Simulation summary

Mg4SnSb in P4/mmm was studied in r²SCAN (remark: metallic, and in good metals electrons carry most of the heat), where its electronic contribution to the thermal conductivity (WF law, PBEsol, 300 K) equals 30 W/(m·K), its K/G equals 8.12, its speed of longitudinal sound waves equals 3.67 km s⁻¹, its vt equals 1.19 km s⁻¹, its mean sound speed equals 1.36 km s⁻¹, its θ_Debye equals 136 K and its minimum lattice thermal conductivity equals 0.38 W/(m·K).
La3Ir2B2N3 in I4/mmm was studied in r²SCAN (remark: metallic, and in good metals electrons carry most of the heat), where its electronic thermal conductivity from the Wiedemann–Franz law at 300 K equals 19 W/(m·K), its K/G equals 2.33, its speed of longitudinal sound waves equals 5.39 km s⁻¹, its vt equals 2.82 km s⁻¹, its mean sound speed equals 3.15 km s⁻¹, its θ_Debye equals 379 K and its minimum lattice thermal conductivity equals 1.0 W/(m·K).
Within r²SCAN, IrPtCuGa in F-43m (remark: metallic, and in good metals electrons carry most of the heat) is found to have an electronic thermal conductivity from the Wiedemann–Franz law at 300 K of 150 W/(m·K), a K/G of 3.28, a speed of longitudinal sound waves of 4.56 km s⁻¹, a vt of 2.12 km s⁻¹, a mean sound speed of 2.39 km s⁻¹, a θ_Debye of 298 K and a minimum lattice thermal conductivity of 0.86 W/(m·K).
Mg4RhAg in P4/mmm was studied in r²SCAN (remark: metallic, and in good metals electrons carry most of the heat), where its electronic thermal conductivity from the Wiedemann–Franz law at 300 K equals 120 W/(m·K), its K/G equals 1.57, its speed of longitudinal sound waves equals 5.11 km s⁻¹, its vt equals 3.00 km s⁻¹, its mean sound speed equals 3.33 km s⁻¹, its θ_Debye equals 378 K and its minimum lattice thermal conductivity equals 0.90 W/(m·K).
Within r²SCAN, CaNiIn4 in Cmcm (remark: metallic, and in good metals electrons carry most of the heat) is found to have an electronic thermal conductivity from the Wiedemann–Franz law at 300 K of 53 W/(m·K), a K/G of 1.92, a speed of longitudinal sound waves of 3.89 km s⁻¹, a vt of 2.16 km s⁻¹, a mean sound speed of 2.40 km s⁻¹, a θ_Debye of 254 K and a minimum lattice thermal conductivity of 0.57 W/(m·K).
La2GaP in Cmcm was studied in r²SCAN+rVV10 (remark: metallic, and in good metals electrons carry most of the heat), where its electronic thermal conductivity at 300 K from the Wiedemann–Franz law (r2SCAN) equals 8.3 W/(m·K), its K/G equals 1.88, its speed of longitudinal sound waves equals 4.43 km s⁻¹, its vt equals 2.47 km s⁻¹, its mean sound speed equals 2.75 km s⁻¹, its θ_Debye equals 269 K and its minimum lattice thermal conductivity equals 0.56 W/(m·K).
Within r²SCAN, rock-salt TiN (remark: metallic, and in good metals electrons carry most of the heat) is found to have an electronic thermal conductivity from the Wiedemann–Franz law at 300 K of 44 W/(m·K), a K/G of 1.47, a speed of longitudinal sound waves of 10.2 km s⁻¹, a vt of 6.11 km s⁻¹, a mean sound speed of 6.76 km s⁻¹, a θ_Debye of 951 K and a minimum lattice thermal conductivity of 2.8 W/(m·K). Measurements on it find a longitudinal speed of sound of 9.4 km/s (Brillouin scattering), a transverse speed of sound of 5.72 km/s (Brillouin scattering) and a Debye temperature of 650 K.
A15 Mo3Ge was studied in r²SCAN (remark: metallic, and in good metals electrons carry most of the heat), where its electronic thermal conductivity from the Wiedemann–Franz law at 300 K equals 48 W/(m·K), its K/G equals 1.99, its speed of longitudinal sound waves equals 6.51 km s⁻¹, its vt equals 3.57 km s⁻¹, its mean sound speed equals 3.98 km s⁻¹, its θ_Debye equals 480 K and its minimum lattice thermal conductivity equals 1.2 W/(m·K). As measured, it has a Debye temperature of 510 K (polycrystal, calorimetric, low-temperature specific heat).